Calculations on NaBeH3 in Pnma with DFT-HSE06 yield a V/N of 10.3 Å³ per atom.
Calculations on tetragonal NaFeAs in P4/nmm with DFT-PBEsol yield a bulk modulus K of 52 GPa. In the lab, it shows a bulk modulus of 52.3 GPa (powder, synchrotron X-ray diffraction below 2.1 GPa).
Calculations on B2PSb in P-4m2 (at 2 GPa) with PET-OMat-S (machine-learned potential) yield a V/N of 14.6 Å³ per atom.
Calculations on rock-salt CsCl in Fm-3m with PET-OMAD-S (machine-learned potential) yield a bulk modulus K of 15 GPa. As measured, CsCl (Pm-3m) has a bulk modulus of 18 GPa (static compression).